Simulation summary

r²SCAN+rVV10 predicts that Y$_{2}$GeI$_{2}$ (space group R-3m, no. 166) has an average effective mass of the heavier carrier of 0.92 m_e.
HSE06 predicts that TlAgS (space group Pnma, no. 62) has a calculated minimum direct band gap of 1.43 eV.
r²SCAN+U predicts that Cr2UO6 (space group P-31m) has a modulus of elasticity in shear of 89 GPa and an E of 235 GPa.
r2SCAN predicts that K3PbF7 (space group Cm) has a calculated density of 3.89 g cm⁻³, an energy relative to competing phases of 26 meV per atom and an E$_{coh}$ of 3.73 eV atom⁻¹.
PBE predicts that baddeleyite (zirconia) (at 3 GPa) has an effective mass of electrons of 1.46 m_e.
r²SCAN+U predicts that Li$_{3}$Al$_{2}$VO$_{6}$ (space group C2/m, no. 12) has a calculated density of 3.66 g cm⁻³ and an energy relative to competing phases of 21 meV per atom.
r²SCAN+rVV10 gives Ba$_{5}$Pd$_{3}$Sn$_{2}$ (space group Cmcm, no. 63) a magnetic moment of 0.0 μ_B/atom.
PBEsol gives La5DyAl2 (space group Amm2) a formation energy per atom of -0.2 eV atom⁻¹.
PBEsol+DMFT at 600 K, paramagnetic gives KFeCl$_{3}$ (space group Pnma, no. 62) a maximum instantaneous local moment along a single axis (DMFT) of 3.89 μ_B, a max. long-lived local moment m$_{z}$ (DMFT, PM phase) of 3.9 μ_B and a paramagnetic DFT+DMFT gap of 3.7 eV.
LDA gives RuCoSi$_{2}$ (space group P4/mmm, no. 123) a bulk modulus K of 266 GPa.
SevenNet-0 (machine-learned potential) predicts that rhombohedral YOF (space group R-3m) has an atomic volume of 14 Å3/atom. In the lab, it shows a volume of 13.10 Å³/atom (diffraction).
r²SCAN+rVV10 predicts that La$_{2}$H$_{5}$ (space group P4/nmm, no. 129) has a calculated density of 5.35 g cm⁻³, an energy relative to competing phases of 13 meV per atom, an E$_{coh}$ of 3.60 eV atom⁻¹ and a Fermi-level density of states of 0.23 per eV per atom.
r2SCAN predicts that K$_{3}$Au$_{5}$Cd$_{2}$ (space group Cmmm, no. 65) has a formation energy per atom of -0.3 eV atom⁻¹.
PBE predicts that La2CrO6 (space group Fm-3m) has a formation energy per atom of -2.5 eV atom⁻¹.
PBEsol gives zinc blende ZnTe (at 1 GPa) a length of lattice vector a of 6.031 Å, a calculated density of 5.843 g cm⁻³, a mean nearest-neighbor separation of 2.611 Å, a shortest bond length from Zn to its first coordination sphere of 2.611 Å, a longest Zn–neighbour distance in the first coordination sphere of 2.611 Å and a (V − V$_{0}$)/V$_{0}$ of -1.843 %. As measured, ZnTe (F-43m) at ambient pressure has a density of 5.64 g/cm³ (300 K). As measured, ZnTe (cubic, F-43m) at ambient pressure has a = 6.104 Å (300 K).
r2SCAN predicts that δ′-LiAl3 (space group Pm-3m) has a modulus of elasticity in shear of 50 GPa and an E of 121 GPa.